crystal, space group, theory, remark, result, experiment
defect wurtzite C2HN3, -, DFT-r2SCAN, without LO-TO splitting, highest optical phonon frequency at Γ 3308 1/cm, -
RbTi2P3O12, "R-3c, rhombohedral", DFT-r2SCAN, -, net magnetization 0.0 μB per atom, -
Si2H3, "Cmce, orthorhombic", DFT-PBE, -, density ρ 1.11 g/cm3; energy relative to competing phases 14 meV/atom; cohesion energy 3.17 eV per atom, -
ordered TlIn0.5Ga0.5Te2, "I-42m, tetragonal", DFT-r2SCAN, -, net magnetization 0.0 μB per atom, -
ordered CaMn2As1.5P0.5, "P-3m1, trigonal", r2SCAN+rVV10, -, "electron density-of-states effective mass 2.67 mₑ; minimum directional electron effective mass 1.06 mₑ; effective electron mass mn* in the direction of largest mass 1.24 mₑ; energy of the next band above the CBM at the same k-point, relative to the CBM 0.00 eV; valence-band DOS effective mass 0.87 mₑ; lowest hole effective mass in any crystal direction 0.34 mₑ", -
barium hexafluoroplumbate, "P-1, triclinic", DFT-r2SCAN, -, cell volume per atom 15 Å³/atom, BaPbF6 (R-3m): volume 15.08 Å³/atom (diffraction)
Sr(OH)F, Pmn21, the Bethe-Salpeter equation (on r2SCAN's bands), -, total oscillator strength per unit volume of the lowest-energy bright exciton 1.83 per nm³; singlet–triplet exchange splitting of the lowest exciton 218.3 meV; BSE-calculated electron–hole binding energy of the lowest-lying spin-singlet exciton 1.323 eV; splitting between the lowest singlet and the lowest bright exciton 0.000 meV, -
BiPdSr, "P6_3/mmc, hexagonal", DFT-r2SCAN, -, net magnetization 0.0 μB per atom, -
AlRh2Nb, "P4/mmm, tetragonal", SCAN, -, computed electronic band gap 0.0 eV, -
Mg3GeSe4, "R3m, rhombohedral", r2SCAN+rVV10, -, density ρ 4.59 g/cm3; energy relative to competing phases 35 meV/atom; cohesion energy 3.67 eV per atom, -
TaSCl, "P6_3mc, hexagonal", r2SCAN+rVV10, -, density ρ 7.17 g/cm3; cohesion energy 5.62 eV per atom, -
Sm2ReMnB4, P21/m, DFT-r2SCAN, -, shear modulus 103 GPa; elastic modulus 250 GPa, -